DFT results

compound & space group & system & lab value & theory & remark & result \\
\hline
AlLa3Y2 & P4/mmm & - & - & SevenNet-0 (machine-learned potential) & - & heat of formation -0.10 eV per atom \\
Cu3Nb2O8 & P-1 & point defect Zn_Nb, sublattice concentration 1/4 & Cu3Nb2O8 (P-1): band gap = 2.5 eV (film, 145 nm, 295 K, UV-vis absorption edge) & GW (G0W0@r²SCAN) & not the ground state & theoretical maximum gap around the Fermi energy 1.492 eV; theoretical E_LUMO − E_HOMO 1.492 eV \\
Ba4HfTi3O12(110) slab & I4mm & outermost layer a half-occupied layer of O, subsurface Ba2Ti2O2, from the bulk band edges & - & r2SCAN & - & E_vac − E_CBM 3.45 eV \\
β-LiAl & Fd-3m & - & - & HSE06 with spin–orbit coupling & - & intrinsic electrical conductivity divided by the relaxation time at 300 K 110 ×10¹⁸ per Ω m s; intrinsic electrical conductivity divided by the relaxation time at 600 K 120 ×10¹⁸ per Ω m s; intrinsic electrical conductivity divided by the relaxation time at 900 K 130 ×10¹⁸ per Ω m s \\